Computed values

Ti3AuAl2 (space group P4/mmm) was studied in DFT-LDA, where its ΔH$_f$ equals -0.4 eV atom⁻¹.
Within r2SCAN+rVV10, Cmcm Sr3Sn2O7(100) on Fdd2 Sr3P4(110) is found to have a separation work of 0.76 J/m^2, a smallest cross-interface atomic separation of 2.42 Å and an interface dipole Δ of -0.99 eV.
Within r2SCAN meta-GGA, SrPtF$_6$ (space group No. 166) is found to have an electron effective mass in the ab plane of 3.8 mₑ and an electron effective mass m$_e$* along the c direction of 1.3 mₑ.
Within r2SCAN meta-GGA, NaMgF$_3$ (space group No. 62) is found to have a mean atomic volume of 11 Å³ per atom. In experiments on it, the volume is 11.23 Å³/atom (225 K, diffraction).